Task: estimate the HSE06 result for K3Mn2Br2Cl5 [I4/mmm].
Answer: theoretical min. direct gap 5.44 eV

Task: estimate the r²SCAN+U result for Cs2Cu(CO3)2 [Fdd2].
Answer: theoretical min. direct gap 1.98 eV

Task: estimate the r²SCAN+U result for Li5Ni3Ti2O10 [P-1].
Answer: theoretical min. direct gap 0.76 eV

Q: What does HSE06 give for RbAgAuCl6 [P1]?
A: The theoretical min. direct gap is 1.66 eV and the theoretical SOC-corrected band gap is 1.54 eV.

Experiment gives Cu2SiTe3 (phase not stated) a density of 5.69 g/cm³ (300 K).
Task: estimate the HSE06 result for Cu2SiTe3 [Cc].
Answer: theoretical min. direct gap 0.82 eV, theoretical SOC-corrected band gap 0.65 eV, mass per unit volume 5.66 g cm⁻³ and decomposition energy (negative if stable) -5 meV/atom

Q: What does HSE06 give for TaOsSb [F-43m]?
A: The theoretical min. direct gap is 2.35 eV, the theoretical SOC-corrected band gap is 1.15 eV and the theoretical lowest direct bandgap including spin-orbit interaction is 2.25 eV.

Task: estimate the HSE06 result for Sc3GaO6 [Cmc2_1].
Answer: theoretical min. direct gap 5.95 eV and theoretical SOC-corrected band gap 5.84 eV

Task: estimate the r²SCAN+rVV10 result for strontium tetrafluoroborate [P-3m1].
Answer: theoretical min. direct gap 8.71 eV

Task: estimate the HSE06 result for Cs3NbSe4 [Pnma].
Answer: theoretical min. direct gap 2.95 eV and theoretical SOC-corrected band gap 2.93 eV

Task: estimate the HSE06 result for C11H11Cl2N3O3 [P-1].
Answer: theoretical min. direct gap 3.70 eV and theoretical SOC-corrected band gap 3.51 eV

Task: estimate the HSE06 result for C30H22Br8Cd2N4O12 [P-1].
Answer: theoretical min. direct gap 4.44 eV and theoretical SOC-corrected band gap 4.42 eV

Task: estimate the r2SCAN result for PdF4 [R-3].
Answer: theoretical min. direct gap 0.67 eV

Task: estimate the HSE06 result for MgCd2Se3 [Cc].
Answer: theoretical min. direct gap 2.20 eV and theoretical SOC-corrected band gap 2.07 eV

Q: What does HSE06 give for GdCl4 [C2/m]?
A: The theoretical min. direct gap is 4.70 eV.

Q: What does HSE06 give for Mn(BF4)F [C2/c]?
A: The theoretical min. direct gap is 6.25 eV.

Q: What does HSE06 give for K2NaPbF8 [P2/m]?
A: The theoretical min. direct gap is 4.07 eV and the theoretical SOC-corrected band gap is 4.07 eV.

Experiment gives GaP (F-43m) a smallest direct gap of 2.76 eV (E0 transition).
Q: What does B3LYP give for zinc-blende gallium phosphide [F-43m]?
A: The theoretical min. direct gap is 2.58 eV.

In experiments on Ba2PbO4 (I4/mmm), the band gap is 1.7 eV (tetragonal, powder).
Task: estimate the HSE06 result for Ruddlesden-Popper Ba2PbO4 [I4/mmm].
Answer: theoretical min. direct gap 3.11 eV and theoretical SOC-corrected band gap 2.42 eV

Measurements on GeSe (orthorhombic layered, Pnma) find a smallest direct gap of 1.21 eV (300 K, photoreflectance).
Q: What does GW (G₀W₀@HSE06) give for rock-salt germanium selenide [Fm-3m]?
A: The theoretical min. direct gap is 0.16 eV, the quasiparticle residue at the top of the valence band is 0.76 and the CBM quasiparticle weight Z is 0.77.

Q: What does HSE06 give for Mg3B7O13F boracite?
A: The theoretical min. direct gap is 7.06 eV and the theoretical SOC-corrected band gap is 7.06 eV.

Q: What does HSE06 give for MgBe2Se3 [Cc]?
A: The theoretical min. direct gap is 3.85 eV.

In experiments on CrSi2 (P6222), the smallest direct gap is 0.67 eV (optical absorption) and the band gap is 0.36 eV (single crystal, indirect, optical).
Task: estimate the HSE06 result for C40 CrSi2 [P6222].
Answer: theoretical min. direct gap 1.61 eV and theoretical SOC-corrected band gap 1.38 eV

Experimentally, Ag2WO4 (Pnn2) has an optical gap of 3.22 eV (at an unstated temperature, on a commercial sample).
Task: estimate the r²SCANh result for Ag2WO4 [Pnn2] (on the r2SCAN structure).
Answer: theoretical min. direct gap 2.69 eV

Task: estimate the HSE06 result for layered lithium chromium oxide.
Answer: theoretical min. direct gap 5.00 eV